Computed values

Q: What does PET-OMAD-S (machine-learned potential) give for RuSe2 (Pa-3)?
A: The softest optical mode frequency at q = 0 (negative if unstable) is 131.4 1/cm, the mean linear expansion coefficient α at 300 K is 8.339 ×10⁻⁶ K⁻¹, the Gruneisen gamma at 300 K is 1.637, the constant-pressure heat capacity (Cp) at 300 K is 69.57 J/(mol K) and the entropy at 298.15 K is 81.81 J/(mol K).
Experimentally, it has a linear thermal expansion coefficient of 8.87 10⁻⁶/K (powder, 298 K, X-ray diffraction), a heat capacity of 72.2 J/(mol K) (pyrite type, 298 K) and a standard entropy of 80.61 J/(mol K) (powder, 298.15 K, adiabatic calorimetry).

Task: estimate the PET-OMAD-S (machine-learned potential) result for chalcopyrite lithium gallium telluride (LiGaTe2).
Answer: softest optical mode frequency at q = 0 (negative if unstable) 42.22 1/cm, mean linear expansion coefficient α at 300 K 16.66 ×10⁻⁶ K⁻¹, Gruneisen gamma at 300 K 1.053, constant-pressure heat capacity (Cp) at 300 K 94.40 J/(mol K) and entropy at 298.15 K 154.08 J/(mol K)
When LiGaTe2 (I-42d) is measured, the linear thermal expansion coefficient is 9.8 10⁻⁶/K (chalcopyrite, 303 to 563 K, variable-temperature powder XRD).

Q: What does PBEsol give for SiGe (No. 187)?
A: The softest optical mode frequency at q = 0 (negative if unstable) is 66.11 1/cm, the mean linear expansion coefficient α at 300 K is 3.798 ×10⁻⁶ K⁻¹, the basal-plane linear expansion coefficient α⊥ at 300 K is 3.575 ×10⁻⁶ K⁻¹, the linear thermal expansion coefficient parallel to the c axis at 300 K is 4.244 ×10⁻⁶ K⁻¹, the Gruneisen gamma at 300 K is 0.549 and the constant-pressure heat capacity (Cp) at 300 K is 43.20 J/(mol K).

Task: estimate the PBEsol result for BaPt2 (Fd-3m).
Answer: softest optical mode frequency at q = 0 (negative if unstable) 87.70 1/cm, mean linear expansion coefficient α at 300 K 11.23 ×10⁻⁶ K⁻¹, Gruneisen gamma at 300 K 2.101, constant-pressure heat capacity (Cp) at 300 K 75.87 J/(mol K) and entropy at 298.15 K 133.47 J/(mol K)